Formula & Space group & System & Theory & Remark & Result & experiment \\
\hline
MgNiAl$_4$ & Pmma & - & DFT-r2SCAN & - & width of hyperbolic range 0.00 eV; mean interband ε2 from 800 to 2500 nm 44 & - \\
ZrTaNi2Au2Al2 & P3m1 & - & DFT-HSE06 & doubtful: it includes the strain energy of another functional's geometry & formation energy -0.5 eV/atom & - \\
silicon boron oxynitride glass (B/(Si+B) = 0.19, N/(N+O) = 0.5) & - & - & r2SCAN with HSE06's shift & a learned potential made the glass & theoretical Tauc gap 5.030 eV; refractive index at 633 nm 1.728 & - \\
Hf2InN & P63/mmc & - & PET-OMat-S (machine-learned potential) & - & lowest optical phonon at the zone centre (negative if imaginary) 48.23 cm⁻¹ & - \\
Ca2LaNbO6 & Pc & La on Ca's site, site 2a at 0 0.19 0 & DFT-HSE06 & further charges may be stable & transition level above valence band (+1/0) 4.39 eV; transition level below conduction band (+1/0) 0.71 eV & - \\
zinc-blende Si$_{0.5}$Ge$_{0.5}$ & - & vacancy–Sn defect pair (V$_\text{Ge}$–Sn$_\text{Ge}$), ordered alloy phase & DFT-HSE06 & Sn_Ge–v_Ge(-1) can rearrange into a lower defect; Sn_Ge(0) can rearrange into a lower defect; v_Ge(-1) can rearrange into a lower defect & binding energy (positive if they attract) (Fermi level at mid-gap) 0.43 eV & - \\
Cr$_2$TiW$_2$N$_5$ & P3m1 & ordering with P3m1 symmetry, 5% of pairs unlike & BEEF-vdW & doubtful & density of states within about 0.4 eV of the Fermi level 0.583 states/eV per atom; largest spin moment on one atom 1.191 μB & - \\
Sr$_2$Ag$_2$AsP & P-6m2 & - & DFT-r2SCAN & - & shear modulus 37.0 GPa; Young's modulus 91.6 GPa; Poisson ratio 0.24; density 5.70 g/cm³; hydrostatic bulk modulus 55.3 GPa; universal anisotropy index 0.34 & - \\
KPdPuS$_3$ & Cmcm & - & DFT-r2SCAN & - & mean Bader charge (K) 0.84 e; mean Bader charge (Pd) 0.15 e; mean Bader charge (Pu) 1.86 e; mean Bader charge (S) -0.95 e & - \\
Ir(111)/AgScO$_2$(0001) interface, coincidence cell 3 & - & - & r2SCAN+rVV10 & - & shortest distance across 2.69 Å; interface dipole 1.64 eV & - \\
Cd$_3$Hf$_5$O$_{13}$ & R-3 & - & DFT-r2SCAN & - & bulk modulus 174 GPa & - \\
LiCuVO4 & Imma & at 300 K & DFT-r2SCAN & - & lattice thermal conductivity 4.5 W/(m K); isotopically pure lattice thermal conductivity 4.5 W/(m K); lattice thermal conductivity in 100 nm grains 3.6 W/(m K); lattice thermal diffusivity 1.5 mm²/s; isochoric heat capacity 3.07 MJ/(m³ K) & - \\
Ti$_2$Nb$_3$ & R-3m & - & DFT-r2SCAN & - & density 7.061 g/cm³; mean distance to the nearest neighbour 2.747 Å; lattice constant a 4.654 Å; lattice constant c 14.08 Å; mean distance from the Nb site to its 8 nearest neighbours 2.837 Å & - \\
UAs & P63/mmc & started as NiAs type & DFT-PBEsol & - & bulk modulus 86 GPa & UAs (Fm-3m): bulk modulus 90 GPa \\
Cd2Zn2SSe3 & R3m & - & Stillinger-Weber (force field) & - & volume 24 Å³/atom & - \\
MgSnAsP & I212121 & - & DFT-PBEsol & - & lowest optical phonon at the zone centre (negative if imaginary) 68.47 cm⁻¹ & - \\
La$_2$GeI$_2$ & R-3m & As-on-Ge substitution (As$_\text{Ge}$) & r2SCAN+rVV10 with HSE06 band edges & Its formation energy is below zero at every Fermi level, so either the crystal takes up this defect in bulk, or a competing phase that would limit it isn't listed & transition level above valence band (+1/0) 0.69 eV; transition level below conduction band (+1/0) 0.02 eV & - \\
Ga$_4$P$_2$AsSb & P-42m & - & DFT (LDA) & - & formation energy -0.3 eV/atom & - \\
Bi3TaO7 & P-1 & interstitial Bi & DFT-HSE06 & further charges may be stable & transition level above valence band (+3/+1) 2.49 eV; transition level below conduction band (+3/+1) 1.23 eV; transition level above valence band (+1/-1) 2.70 eV; transition level below conduction band (+1/-1) 1.03 eV & - \\
Ba2N2H & C2/c & +2% biaxial strain in the (001) plane & DFT-HSE06 & - & volume 21 Å³/atom & - \\
CsKWO$_2$F$_4$ & Cm & - & HSE06+BSE & - & binding energy of the lowest direct exciton 3.270 eV & - \\
CoGaAsO & P4/nmm & - & DFT-r2SCAN & - & volume 16 Å³/atom & - \\
Y$_2$Ag$_2$TeSe$_3$ & Cm & - & r2SCAN+rVV10 shifted to the HSE06 gap & - & theoretical onset above band gap 0.57 eV; onset of direct absorption at 10 per μm 2.76 eV; direct absorption at 589 nm 1.3 per μm; efficiency of an ideal solar cell 0.5 μm thick by direct absorption 15.1 % & - \\
NbRhAs$_2$ & Pnma & - & DFT-r2SCAN & - & colour CIELAB (L*) 75; colour CIELAB (a*) -1; colour CIELAB (b*) 0.00; colour CIELAB (C*) 1 & - \\
Pt$_5$Ge$_2$ & C2/c & - & DFT-r2SCAN & - & volume 16 Å³/atom & - \\
HfZrBeGe3Se & P4/nmm & - & DFT-r2SCAN & - & formation energy -0.7 eV/atom & - \\
half-Heusler LiZnAs & - & (110) facet & DFT-r2SCAN & - & adsorption energy of whole H2 in r2SCAN -0.09 eV & - \\
Li8TaNb7O24 & R3 & F on O's site, site 9b at 0.02 0.67 0.22 & r2SCAN with HSE06 band edges & further charges may be stable & emission width at 300 K (hole capture at charge 0) 0.63 eV & - \\
Cs$_4$AsH & C2/c & - & r2SCAN+rVV10 & - & electron mass (at 2° from [10−1]) 0.39 m_e; electron mass (along b) 0.47 m_e; electron mass (at 22° from [101]) 0.50 m_e & - \\
K$_2$AgPbBr$_6$ & P2$_1$/c & - & r2SCAN+rVV10 & - & mean Bader basin volume (K) 22.2 Å³; mean Bader basin volume (Ag) 18.2 Å³; mean Bader basin volume (Pb) 22.7 Å³; mean Bader basin volume (Br) 38.6 Å³ & - \\
YAlO$_3$(100)/Lu$_2$Sn$_2$O$_7$(110) interface & - & - & r2SCAN+rVV10 & - & work of separation 1.29 J/m²; shortest distance across 2.03 Å; interface dipole 0.421 eV & - \\
CaTa$_2$O$_6$ & C2/m & - & DFT-r2SCAN & - & volume 14 Å³/atom & CaTa2O6 (Pnma): volume 12.41 Å³/atom (diffraction) \\